DFT results

Q: What does PBEsol give for tetragonal AlAgSr$_{2}$ (space group P4/mmm, #123)?
A: The lowest optical phonon at the zone centre (negative if imaginary) is 77.14 cm⁻¹.

Q: What does HSEsol give for monoclinic In$_{2}$Au$_{3}$Pd$_{4}$ (space group C2/m, #12)?
A: The computed band gap is 0.00 eV.

Q: What does r2SCAN give for double perovskite RuHoSr$_{2}$O$_{6}$?
A: The shear modulus is 74.9 GPa, the Young's modulus is 193 GPa, the Poisson ratio is 0.29, the density is 6.57 g/cm³, the hydrostatic bulk modulus is 154 GPa and the universal anisotropy index is 0.30.

Task: estimate the r2SCAN+U result for Cr2TiO5 (space group Cmcm).
Answer: bulk over shear modulus 2.03, longitudinal sound speed 8.52 km/s, transverse sound speed 4.65 km/s, mean sound speed 5.18 km/s, Debye temperature 693 K and minimum lattice thermal conductivity 2.0 W/(m K)

Task: estimate the r2SCAN+rVV10 result for a hexagonal Nb$_{3}$Te$_{4}$(10$\bar{1}$0)/tetragonal TiAlN$_{2}$(001) [rock salt (100)] stack.
Answer: work of separation 1.60 J/m², shortest distance across 2.28 Å and contact potential 1.88 eV

Q: What does r2SCAN + SOC give for orthorhombic RhCr (space group Pmma, #51)?
A: The magnetic anisotropy constant is 1.31 MJ/m³ and the magnetic anisotropy energy is 0.22 meV per magnetic atom.

Task: estimate the r2SCAN+rVV10 with HSE06 band edges result for a film of face-centered cubic Au(100) on monoclinic ZrO$_{2}$(110) (remark: this method failed a lab check: a barrier's change between two metals on one substrate).
Answer: electron barrier 2.46 eV and hole barrier 2.74 eV
In the lab, Au on ZrO2 shows a Schottky barrier for electrons of 3.5 eV (ALD film on (100) Si, internal photoemission).

Q: What does optB86b-vdW give for rhombohedral thallium arsenic selenide (space group R3m, #160)?
A: The isotropic shear modulus is 7.27 GPa, the isotropic Young's modulus is 19.8 GPa, the isotropic Poisson's ratio is 0.358, the elastic constant C11 is 31.8 GPa, the elastic constant C12 is 17.1 GPa and the elastic constant C13 is 19.7 GPa.
As measured, it has a C11 of 33.9 GPa (acoustic velocity).

Task: estimate the BSE on r2SCAN result for YZnPO (space group R-3m).
Answer: linear dichroism of the O K edge 1.57 Mb and depth of the O K edge's first peak under the conduction band by the Bethe-Salpeter equation 0.4 eV

Task: estimate the HSE06 result for trigonal VCrKCl$_{6}$ (space group P$\bar{3}$1c, #163).
Answer: sizes of the largest moments within atomic spheres (Cr) 2.81 μB and sizes of the largest moments within atomic spheres (V) 2.48 μB

Task: estimate the r2SCAN result for Bi substituting for Pb in La5Pb3S (space group P63/mcm) (1 in 12).
Answer: density of states within about 0.4 eV of the Fermi level 0.652 states/eV per atom

Task: estimate the HSE06+D3(BJ) result for triclinic Ti$_{4}$S$_{6}$TeSe (space group P1, #1).
Answer: computed smallest direct gap 0.773 eV